Computed values

| Formula | Space group | System | Theory | Result | measured |
|---|---|---|---|---|---|
| Y2MoO5 | Pnma | - | r²SCAN+U | depth of the opposite-spin VBM below the overall VBM 1.66 eV; energy separation between the spin-up and spin-down conduction band minima 0.14 eV | - |
| Co2SnGe2 | P-3m1 | on the lattice of Co2GaGe2 | TM | electronic density of states near the Fermi level (within about 0.2 eV) 0.422 states/eV per atom | - |
| CrPd12Bi3 | P4/mmm | - | r2SCAN | average Bader charge of Cr 0.96 e; average Bader charge of Pd -0.25 e; average Bader charge of Bi 0.69 e | - |
| TlPbPSe4 | Pna2_1 | - | r²SCAN+rVV10 | closest P–Se contact distance 2.21 angstrom; closest Pb–Se contact distance 2.97 angstrom; closest Tl–Se contact distance 3.22 angstrom | - |
| Ag2Te | P42_12 | - | r²SCAN+rVV10 | V/N 25.3 Å^3/atom | Ag2Te (P21/c): volume = 22.61 Å³/atom (diffraction) |
| Ta2VCr3 | R-3m | - | r2SCAN | V/N 13.9 Å^3/atom | - |
| FeMo3S4 | P-1 | - | r²SCAN shifted to the HSE06 gap | zero-frequency electronic refractive index 4.09; ε_inf 16.8; refractive index n (λ = 589 nm) 3.98; birefringence in the long-wavelength limit 0.247; birefringence at 589 nm 0.947; photon energy at which the direct absorption coefficient reaches 1 μm⁻¹ 1.30 eV | - |
| VSbO4 | I41md | - | r²SCAN shifted to the HSE06 gap | zero-frequency electronic refractive index 2.23; ε_inf 4.99; refractive index n (λ = 589 nm) 2.53; birefringence in the long-wavelength limit 0.041; birefringence at 589 nm 0.152; photon energy at which the direct absorption coefficient reaches 1 μm⁻¹ 2.31 eV | - |
| Cs4Mn3F10 | I4/mmm | - | r²SCAN+U | hole effective mass in the ab plane 30 m_0 | - |
| Cd3Zn2TeSe4 | Imm2 | (0 1 0) surface plane, Se termination above Zn, from the bulk band edges | HSE06 | conduction band minimum below the vacuum level 4.44 eV | - |
| Ni3Pd7 | C2/m | (010) surface, ending in Ni3Pd7 over Ni3Pd7 | r2SCAN | local moment on the nickel atoms nearest the surface 1.26 μB; local moment on the palladium atoms nearest the surface 0.25 μB | - |
| OsAsS | Pbca | - | r²SCAN+rVV10 | bulk modulus 195 GPa | - |